Compound & Symmetry & System & Method & Remark & Volume [A^3/atom] & observed \\
\hline
La3Ga5NbO14 & C2 & - & r2SCAN meta-GGA & - & 13.3 & - \\
PdTi2S6 & P-1 & - & r²SCAN+rVV10 & - & 19.3 & - \\
Sc4Au3In & R-3m & biaxial ε_∥ = -1%, (10-10) plane & GGA-PBEsol & - & 19.4 & - \\
Ba4SnTe5 & I4 & - & r²SCAN+rVV10 & - & 41.5 & - \\
TaAl4 & R-3m & - & AM05 & - & 16.5 & - \\
PtSe & R3m & +3% biaxial strain in the (0001) plane & GGA-PBEsol & - & 19.3 & - \\
Mg14AgSn & P4/mmm & - & r2SCAN meta-GGA & - & 21.9 & - \\
ordered Hf0.5Zr0.5SnAs & P4mm & - & GGA-PBEsol & - & 21.0 & - \\
MgRuIrO6 & P-31c & - & r2SCAN meta-GGA & - & 10.1 & - \\
BaSrAu2Sn & Imm2 & Imm2 configuration, 47% heteroatomic pairs & r2SCAN meta-GGA & - & 28.9 & - \\
ScMnGe & P-62m & - & SevenNet-l3i5 (machine-learned potential) & - & 16.4 & - \\
HfSe2Br2 & C2/m & - & PET-OMAD-S+D3(BJ) (machine-learned potential) & - & 24.4 & - \\
Y2CoAs & Amm2 & - & r2SCAN meta-GGA & - & 21.6 & - \\
Li3Y2MnS6 & P-1 & - & r2SCAN meta-GGA & - & 19.2 & - \\
TaTiCo3Cu & R3m & - & r2SCAN meta-GGA & doubtful: the cells may be in different spin or electronic states, so their differences needn't come from the stated change & 12.4 & - \\
CH6BF4N3 & R3m & under 2 GPa pressure & PET-OMat-S+D3(BJ) (machine-learned potential) & - & 8.3 & CH6BF4N3 (R3m) at ambient pressure: volume 9.73 Å³/atom (diffraction) \\